DFT results

La4FeGa3O12 in P-1 by r2SCAN+U and HSE06 => ε_inf 4.57, phonon contribution to the static permittivity 24.7, index of refraction (n) 2.14, birefringence δ 0.049, electronic zero-frequency reflectivity R(0) 0.131, electronic dipole polarizability 30.9 Å³ per formula unit
Li2ZnCl4 in Pnma by HSE06 => ε_inf 2.80, index of refraction (n) 1.67, birefringence δ 0.040, electronic zero-frequency reflectivity R(0) 0.063, electronic dipole polarizability 12.8 Å³ per formula unit
monoclinic CuLaSe2 in P21/c by r²SCAN => ε_inf 9.28, phonon contribution to the static permittivity 9.85, index of refraction (n) 3.05, birefringence δ 0.172, electronic zero-frequency reflectivity R(0) 0.256, electronic dipole polarizability 16.4 Å³ per formula unit
InNaSi2O6 clinopyroxene by HSE06 => ε_inf 2.80, index of refraction (n) 1.67, birefringence δ 0.007, electronic zero-frequency reflectivity R(0) 0.063, electronic dipole polarizability 10.4 Å³ per formula unit; vs experimental value: refractive index = 1.693 (at 589 nm, petrographic microscope)
tetragonal SnPbCa2Te4 in P4/mmm by HSE06 => ε_inf 15.82, lowest optical phonon frequency at Γ -46 cm⁻¹, maximum phonon frequency ω_max at Γ (with NAC) 174 cm⁻¹
RhSi2O(PO4)3 in P321 by r²SCAN => ε_inf 2.72, phonon contribution to the static permittivity 2.12, index of refraction (n) 1.65, birefringence δ 0.041, electronic zero-frequency reflectivity R(0) 0.060, electronic dipole polarizability 21.7 Å³ per formula unit
orthorhombic Rb2BiWO8P in Ibca by r²SCAN => ε_inf 3.01, phonon contribution to the static permittivity 9.73, index of refraction (n) 1.73, birefringence δ 0.062, electronic zero-frequency reflectivity R(0) 0.072, electronic dipole polarizability 21.8 Å³ per formula unit
trigonal TaCaSbO6 in P-31c by r²SCAN => ε_inf 3.72, phonon contribution to the static permittivity 9.78, index of refraction (n) 1.93, birefringence δ 0.283, electronic zero-frequency reflectivity R(0) 0.101, electronic dipole polarizability 13.7 Å³ per formula unit
triclinic ZrHf3O8 in P1 by r²SCAN => ε_inf 4.79, lowest optical phonon frequency 123 cm⁻¹, maximum phonon frequency ω_max at Γ (with NAC) 790 cm⁻¹
orthorhombic Ce2LiHO3 in Immm by HSE06 => ε_inf 5.33, index of refraction (n) 2.31, birefringence δ 0.247, electronic zero-frequency reflectivity R(0) 0.156, electronic dipole polarizability 11.8 Å³ per formula unit
monoclinic V2F7 in C2/c by r2SCAN+U and HSE06 => ε_inf 2.31, phonon contribution to the static permittivity 4.79, index of refraction (n) 1.52, birefringence δ 0.027, electronic zero-frequency reflectivity R(0) 0.043, electronic dipole polarizability 9.36 Å³ per formula unit
orthorhombic Ge2ON2 in Imm2 by r²SCAN => ε_inf 3.87, phonon contribution to the static permittivity 3.43, index of refraction (n) 1.97, birefringence δ 0.143, electronic zero-frequency reflectivity R(0) 0.106, electronic dipole polarizability 8.04 Å³ per formula unit; vs experimental value: Ge2ON2 (phase not stated): refractive index = 1.8 (film, GeO2 layer nitrided by long ammonia anneal)
tetragonal Sn2KI5 in I4/mcm by r2SCAN and r2SCAN+rVV10 (remark: has imaginary modes) => ε_inf 6.05, index of refraction (n) 2.46, birefringence δ 0.346, electronic zero-frequency reflectivity R(0) 0.178, electronic dipole polarizability 45.2 Å³ per formula unit, frequency of the highest polar LO mode 150 cm⁻¹
AgAsS2 in R-3 by r²SCAN => ε_inf 7.74, phonon contribution to the static permittivity 3.77, index of refraction (n) 2.78, birefringence δ 0.466, electronic zero-frequency reflectivity R(0) 0.222, electronic dipole polarizability 14.6 Å³ per formula unit; vs experimental value: refractive index = 2.6 (trechmannite, at 671 nm, lithium light), size of the birefringence = 0.05 (trechmannite, at 589 nm)
monoclinic MnSiS4 in C2/m by r2SCAN+rVV10 and HSE06 => ε_inf 9.49, phonon contribution to the static permittivity 5.62, index of refraction (n) 3.08, birefringence δ 1.228, electronic zero-frequency reflectivity R(0) 0.260, electronic dipole polarizability 19.4 Å³ per formula unit
monoclinic TiRb2Si6O15 in Cc by r²SCAN => ε_inf 2.64, phonon contribution to the static permittivity 4.80, index of refraction (n) 1.62, birefringence δ 0.029, electronic zero-frequency reflectivity R(0) 0.057, electronic dipole polarizability 28.9 Å³ per formula unit